DFT results

Chevrel-type CdMo₆S₈; r2SCAN; bare intraband plasma frequency ħω_p: 1.75 eV; unscreened plasma energy (minimum over polarisation directions): 1.67 eV; first (lowest) plasmon energy: 21.99 eV; solar absorptance αs (opaque): 59 %; daylight transmission at 10 nm thickness: 31 %; energy width ΔE of the hyperbolic window: 0.00 eV
YbOBr (space group P4/nmm); r2SCAN+rVV10; ΔE_hull: 5 meV atom⁻¹; cohesive energy: 5.07 eV/atom; density: 7.65 g/cm³; spin-orbit-corrected formation energy per atom: -2.919 eV/atom [measured: density 7.504 g/cm³]
Pm3̄m LaZn(110) on top of P4/nmm indium bismuthide (001); r2SCAN+rVV10; W_sep: 1.76 J m-2; shortest interatomic distance across the interface: 2.80 Å; contact potential difference: -1.22 eV
N (space group P21), at 2 GPa; r2SCAN+D3(BJ); computed direct band gap: 7.431 eV [measured: N2 (Pa-3): optical gap 8.5 eV (film, 6 K, VUV absorption)]
AgBiIn4S8 (space group R3m); HSE06 + SOC; intrinsic conductivity per unit relaxation time (σ/τ) at T = 600 K: 0.017 ×10¹⁸ per Ω m s; intrinsic conductivity per unit relaxation time (σ/τ) at T = 900 K: 0.22 ×10¹⁸ per Ω m s
ScPdP (space group F4̄3m); HSE06; computed VBM–CBM gap: 0.95 eV
FeAs₃O₉ (space group Cc), evaluated at temperature T = 300 K; r2SCAN+U; lattice thermal conductivity (kL): 2.2 W/(m·K); kL (no isotope scattering): 2.2 W/(m·K); lattice contribution to the thermal conductivity with 100 nm grains: 1.7 W/(m·K); lattice thermal diffusivity (D_lat): 1.0 mm²/s; CV: 2.16 MJ/(m³ K); Cv-weighted anharmonic phonon linewidth as % of frequency: 2.8
BaSiP₂O₈ (space group C2/m), pressurized to 3 GPa; r2SCAN+D4; computed VBM–CBM gap: 6.44 eV
ZrRh (space group Cmcm); vdW-DF2; density of states within about 0.2 eV of the Fermi energy: 0.853 states/eV per atom; Fermi-surface average of vF: 3.772 10⁵ m/s
Hf₂TaWC₄ (space group Cmmm); PET-OMat-S (machine-learned potential); lowest zone-center optical phonon frequency (negative if imaginary): 51.30 cm^-1
V₄W₅Mo₄ (space group C2/m); r2SCAN; D(EF): 0.46 per eV per atom
ordered MgSiAs₁.₅P₀.₅ (space group C2), Si vacancy; r2SCAN with HSE06 band edges (remark: further charges may be stable); ZPL of the conduction-band-to-defect transition (initial charge state +1): 1.23 eV; ⟨ħω⟩ (e⁻ capture, initial q = +1): 24 meV
Heusler MgNi₂Sb, (110) facet, d_slab = 8.6 Å; PBEsol (remark: doubtful); density of states within about 0.2 eV of the Fermi energy: 0.519 states/eV per atom
NiZn₂Ga (space group P6₃/mmc); r2SCAN; abs. cross section per particle volume (small sphere in water, 400–700 nm): 12 μm²/μm³; abs. cross section per particle volume (small sphere in water, 700–1350 nm): 6.5 μm²/μm³
Ba2ZnWO6 (space group Fm-3m), on the r2SCAN structure; DD-RSH-CAM with spin-orbit coupling; computed minimum direct energy gap: 5.57 eV
CsLiZnS₂ (space group I4̄m2); r2SCAN shifted to the HSE06 gap; refractive index perpendicular to the c axis at 589 nm: 2.16; refractive index nc at 589 nm: 2.10
HfB12 (space group Fm-3m); r2SCAN; absorptive part of the interband relative permittivity at 0.5 eV: 15; absorptive part of the interband relative permittivity at 0.75 eV: 8.7; absorptive part of the interband relative permittivity at 1 eV: 7.4; absorptive part of the interband relative permittivity at 1.25 eV: 9.1; absorptive part of the interband relative permittivity at 1.5 eV: 4.9; absorptive part of the interband relative permittivity at 2 eV: 2.3
Ag₆TeS₂ (space group C2/m); r2SCAN+rVV10; interband absorption onset energy: 0.42 eV; solar absorptance αs (opaque): 66 %; daylight transmission at 10 nm thickness: 46 %; energy width ΔE of the hyperbolic window: 0.00 eV; mean imaginary part of the interband dielectric function from 800 to 2500 nm: 2.9
Ca₅MnSe₆ (space group C2/m), evaluated at temperature T = 600 K; r2SCAN+rVV10; frequency at which the normalised accumulated lattice thermal conductivity reaches 50%: 51 cm^-1; frequency at which the normalised accumulated lattice thermal conductivity reaches 90%: 144 cm^-1
Pr₂Cu₂O₅ (space group Pbam); HSE06 (remark: 4f moments left out); maximum absolute site-projected moment within Cu spheres: 0.68 Bohr magnetons
AgGaTe3 (space group C2/c); r2SCAN+rVV10; Ga–Te nearest-neighbor distance: 2.63 Å; Ag–Te nearest-neighbor distance: 2.71 Å
Tl₂Dy₂ZrSe₆ (space group C2/m); r2SCAN+rVV10 (remark: 4f levels left out); ΔE_hull: 18 meV atom⁻¹; density: 6.67 g/cm³; spin-orbit-corrected formation energy per atom: -1.554 eV/atom
ordered Sr₀.₇₅Ca₀.₂₅HfO₃ (space group Pm), Fe-for-Hf substitution, 2c (0.49, 0.25, 0.97); r2SCAN with HSE06 band edges; ZPL of the conduction-band-to-defect transition (initial charge state 0): 4.02 eV; Franck-Condon shift dFC for capture of an electron by a center of charge 0: 1.20 eV; ⟨ħω⟩ (e⁻ capture, initial q = 0): 75 meV; lower bound on the electron–phonon coupling strength (Huang–Rhys S) for electron capture at defect charge 0: 16.1; classical barrier for electron capture by multiphonon emission at a center of charge 0: 1.65 eV; peak emission energy Eem for electron capture at charge 0 (if radiative): 2.82 eV
Si₀.₅Ge₁.₅ON₂ (space group Cmc2₁), chemically disordered alloy; r2SCAN; formation enthalpy: -0.94 eV/atom
ordered GaP₀.₇₅Sb₀.₂₅ (space group Amm2); GFN1-xTB (tight binding); cell volume per atom: 23.9 Å³/atom
zircon-type hafnium orthosilicate, interstitial H next to a Ti-for-Hf substitution; r2SCAN; metastable transition level ε(0/-) measured from the VBM: 4.79 eV; metastable transition level ε(-/2-) measured from the VBM: 3.91 eV
Y₃Te₂S (space group P3̄m1); r2SCAN+rVV10; orbital-resolved DOS at EF for Y 4d (eV⁻¹ per Y atom): 1.15; orbital-resolved DOS at EF for Te 5s (eV⁻¹ per Te atom): 0.009; orbital-resolved DOS at EF for Te 5p (eV⁻¹ per Te atom): 0.12; orbital-resolved DOS at EF for S 3p (eV⁻¹ per S atom): 0.066
Ni₁₂PtGa₃ (space group P4/mmm); r2SCAN; orbital-resolved DOS at EF for Ni 3d (eV⁻¹ per Ni atom): 0.90; orbital-resolved DOS at EF for Pt 5d (eV⁻¹ per Pt atom): 1.01; orbital-resolved DOS at EF for Ga 4s (eV⁻¹ per Ga atom): 0.054; orbital-resolved DOS at EF for Ga 4p (eV⁻¹ per Ga atom): 0.15
Hf₄TcZn₃ (space group P4/mmm); r2SCAN; magnetic moment per atom: 0.00 μ_B/atom
BaAg₂AlSe₄ (space group I4̄2m), at the lattice parameters of BaAg₂InSe₄; PBEsol; density of states within about 0.2 eV of the Fermi energy: 0.377 states/eV per atom
NaErS₂ (space group R3̄m); r2SCAN; fixed-lattice dE_VBM/dT at 300 K: 0.27 meV/K; fixed-lattice zero-point renormalisation of the valence band edge: 93 meV; electron–phonon renormalisation of the valence band maximum at 300 K with fixed lattice parameters: 141 meV
Nb₂MnRu (space group P4/mmm); r2SCAN; B0: 243 GPa